Simulation summary

Formula & Space group & Case & measured & Theory & Result \\
\hline
SrNiAl$_2$Si & No. 107 & - & - & linear response in PBEsol & electron-phonon coupling λ 0.31 \\
alpha-BiF$_3$ & - & - & formation enthalpy -904 kJ/mol, or -2.34 eV/atom (cubic) & DFT (r2SCAN) & formation energy -2.39 eV per atom \\
Ta$_3$Nb$_4$B$_5$C$_3$ & No. 44 & - & - & DFT (PBE) & density 10.06 g/cm³; energy above competing phases 11 meV/atom; cohesive energy 7.85 eV/atom; states at Fermi level 0.22 per eV per atom \\
LiPd & No. 187 & - & - & DFT (r2SCAN) & density of states within about 0.2 eV of the Fermi level 0.284 states/eV per atom; mean Fermi velocity 8.081 10⁵ m/s; Drude plasma energy (mean over directions) 6.266 eV; Drude plasma energy (in the basal plane) 7.269 eV; Drude plasma energy (along c) 3.480 eV; resistivity times mean free path, ρλ (mean over directions) 12.28 10⁻¹⁶ Ω m² \\
PbHgS2 & C2 & - & - & HSE06+D3 & net magnetic moment 0.00 μB per atom \\
Cu2InAlO4 & P-3m1 & on the lattice of Cu2InGaO4 & - & MACE-MPA-0 (machine-learned potential) & shear modulus (Hill average) 44.52 GPa; Young's modulus (Hill average) 118.3 GPa; elastic constant C11 161.5 GPa; elastic constant C12 79.54 GPa; elastic constant C13 67.90 GPa; elastic constant C33 315.1 GPa \\
CsLiHf2S5 & Cmcm & - & - & r²SCAN+rVV10 & net magnetic moment 0.00 μB per atom \\
RbMnCl$_4$ & No. 2 & - & - & r²SCAN+U+rVV10 & net magnetic moment 0.67 μB per atom \\
TiNbC2 & P4/mmm & - & - & DFT (PBE) & volume 10.7 Å³ per atom \\
SrRh2 & Fd-3m & - & - & DFT (PBEsol) & volume 18.5 Å³ per atom \\
Cu$_2$ZrCl$_6$ & No. 147 & - & - & DFT (r2SCAN) & electronic permittivity by r2SCAN 4.68 \\
hexagonal NiSe & P63/mmc & - & - & DFT (PBEsol) & bulk modulus 138 GPa \\
Na$_3$AgCu$_2$O$_6$ & No. 2 & - & - & r²SCAN+rVV10 & formation energy -1.06 eV per atom \\
ZnHfO$_3$ & No. 148 & - & - & DFT (r2SCAN) & density 8.41 g/cm³; cohesive energy 6.09 eV/atom \\
Ag2AuIn5Bi & P3m1 & - & - & DFT (r2SCAN) & volume 24.9 Å³ per atom \\
B2 LaAg & - & - & a = 3.79 Å (CsCl type) & DFT (r2SCAN) & density 7.375 g/cm³; mean distance to the nearest neighbour 3.305 Å; lattice constant a 3.816 Å; mean distance from the Ag site to its 8 nearest neighbours 3.305 Å \\
ScMg$_6$ & No. 166 & - & - & DFT (r2SCAN) & formation energy 0.01 eV per atom \\
BSeBr & No. 62 & - & - & r²SCAN+D4 & density 3.68 g/cm³; energy above competing phases 52 meV/atom \\
YAg$_2$ & No. 139 & - & - & DFT (PBEsol) & calculated band gap 0.00 eV \\
Pb2FeNbO6 & Pmm2 & spins alternating (100) planes & PbFe0.5Nb0.5O3 (alloy, rhombohedral perovskite, R3): ordered moment 0.8 μB (polycrystal, for Fe, 77 K, neutron diffraction) & LAK & largest spin moment on one atom 4.059 μB \\
trigonal NdPb4Sb4 & P-3m1 & - & - & r²SCAN+rVV10 & density 8.20 g/cm³; states at Fermi level 0.332 per eV per atom \\
B1 ScP & - & pressurized to 16 GPa & ScP (Fm-3m) at ambient pressure: volume 18.74 Å³/atom (diffraction) & MACE-MPA-0 (machine-learned potential) & volume 16.6 Å³ per atom \\
Sc$_2$In & No. 194 & - & - & PET-OMAD-S (machine-learned potential) & formation energy -0.43 eV per atom \\
La$_5$Pb$_3$P & No. 193 & - & - & a learned potential, which relaxed it where DFT didn't & volume, as a learned potential alone relaxes it 31.54 Å³ per atom; formation energy, as a learned potential alone relaxes it -1.003 eV per atom; energy above rivals, as a learned potential alone relaxes it -12 meV per atom \\